{"compound": "C18H24CuN2O12", "space_group": "P-1", "method": "HSE06 hybrid DFT", "size of the largest magnetic moment inside any copper atomic sphere [Bohr magnetons]": 0.77}
{"compound": "CrMo2N4W", "space_group": "P-6m2", "system": "(11-20) surface plane, 7.0-Å-thick slab", "method": "HSE06 hybrid DFT", "calculated band-gap energy [eV]": 0.00}
{"compound": "alpha-quartz silicon dioxide", "space_group": "P3_221", "experimental value": "mean surface energy = 0.78 J/m² (quartz, powder)", "method": "r2SCAN meta-GGA", "average surface energy of the equilibrium crystal shape [J/m2]": 1.26, "percentage of total facet area from the dominant form in the equilibrium morphology [%]": 100, "flatness of the Wulff construction": 1.11, "elongation ratio of the Wulff shape": 1, "ECS sphericity": 0.81, "formation energy E_f of 5 nm NPs [eV per atom]": -2.873}
{"compound": "Mg substituting for Ga at the HfN(111)/GaN(0001) interface", "system": "0.71×10¹⁴ cm⁻²", "method": "r2SCAN meta-GGA", "remark": "another sort of site lies lower; an idealized interface; this method failed its lab check on Si and Ge", "change in electron barrier height upon doping [eV]": 0.22}
{"compound": "AgO6SbW", "space_group": "P-31c", "system": "at 600 kelvin", "method": "r2SCAN meta-GGA", "median MFP of heat-carrying phonons [nm]": 2.9, "median heat-carrier speed [km s⁻¹]": 2.2, "median phonon scattering time for heat-carrying modes [ps]": 1.7}
{"compound": "Zr3SeS5", "space_group": "R3", "system": "-1% biaxial strain in the (0001) plane", "method": "r2SCAN+D3(BJ)", "remark": "without LO-TO splitting", "highest optical phonon frequency at Γ [1/cm]": 332}
{"compound": "AsRhY2", "space_group": "Amm2", "method": "r2SCAN meta-GGA", "mean Bader atomic volume of yttrium [Å³]": 15.7, "mean Bader atomic volume of rhodium [Å³]": 28.4, "mean Bader atomic volume of arsenic [Å³]": 27.8}
{"compound": "K2Na2IrO4", "space_group": "P21/c", "method": "r2SCAN meta-GGA", "ΔE_hull [meV/atom]": 0.0, "cohesive energy per atom [eV per atom]": 3.92, "density ρ [g/cm³]": 4.43, "formation energy per atom including spin-orbit coupling [eV per atom]": -1.437}
{"compound": "CuPaPb2S5", "space_group": "Cmc2_1", "method": "r2SCAN shifted to the HSE06 gap + SOC", "calculated absorption threshold measured from the band-gap energy [eV]": 0.41, "threshold energy for direct absorption of 10 per micrometer [eV]": 2.52, "direct contribution to the absorption coefficient at 589 nm [per μm]": 2.1, "limiting efficiency of a 0.5-micrometre-thick solar cell based on the direct absorption spectrum [%]": 18.2}
{"compound": "1T-SnSe2", "space_group": "P-3m1", "system": "+3% shear strain between [11-20] and [1-100]", "experimental value": "unstrained SnSe2 (P-3m1): band gap = 1.0 eV", "method": "r2SCAN+rVV10", "calculated band-gap energy [eV]": 0.81}
{"compound": "InMg", "space_group": "R-3m", "method": "r2SCAN meta-GGA", "Mg-site Vzz [×10²¹ V/m²]": -0.39, "ηQ(Mg)": 0.05, "Mg quadrupolar coupling magnitude [MHz]": 1.86, "highest ν_NQR(Mg) [MHz]": 0.559, "In-site Vzz [×10²¹ V/m²]": -14.3, "ηQ(In)": 0.01}
{"compound": "B2LaLiO6Rb2", "space_group": "P2_1/c", "experimental value": "volume = 15.03 Å³/atom (296 K, diffraction)", "method": "r2SCAN meta-GGA", "volume per atom [Å³/atom]": 15.0}
{"compound": "N2O3Zr3", "space_group": "Cmcm", "system": "Zr vacancy, 4c site at fractional coordinates (0, 0.19, 0.25), growth optimized for forming this defect", "method": "r2SCAN with HSE06 band edges", "defect formation energy E^f for a mid-gap Fermi level [eV]": 6.64}
{"compound": "ScNbO4", "space_group": "P-4m2", "method": "G0W0+BSE", "lowest direct exciton binding energy [eV]": 0.373, "optical gap (lowest bright exciton) [eV]": 3.416, "real part of the complex refractive index at 589 nm with excitonic effects": 2.530}
{"compound": "AlGaSb2", "space_group": "R3m", "system": "(01-15) surface plane", "method": "r2SCAN meta-GGA", "remark": "may be polar", "surface energy per unit area [J/m2]": 0.78}
{"compound": "high-temperature barium metasilicate", "system": "O self-interstitial", "method": "r2SCAN with HSE06 band edges", "unpaired-spin count for q = +1": 1, "unpaired-spin count for q = 0": 0.00, "unpaired-spin count for q = -1": 1, "unpaired-spin count for q = -2": 0.00}